Simulation summary

Crystal	Symmetry	Case	experiment	Theory	Result
rhombohedral LaAlO3	R-3c	-	thermal conductivity 9 W/(m K) (295 K), thermal conductivity 0.32 W/(cm K), or 32 W/(m K) (single crystal, substrate at superconducting YBCO bolometer operating temperature)	PBEsol	lowest ω_opt(Γ) (< 0 if imaginary) 25.85 cm^-1; average lattice thermal conductivity at 300 K 7.831 W m⁻¹ K⁻¹; lattice thermal conductivity perpendicular to the c axis at 300 K 7.143 W m⁻¹ K⁻¹; c-axis lattice thermal conductivity at 300 K 9.208 W m⁻¹ K⁻¹; directionally averaged lattice thermal conductivity at 300 K without isotope scattering 7.838 W m⁻¹ K⁻¹
BN	F-43m	-1.5% biaxial strain in the (001) plane	-	GFN1-xTB (tight binding)	lowest ω_opt(Γ) (< 0 if imaginary) 1025 cm^-1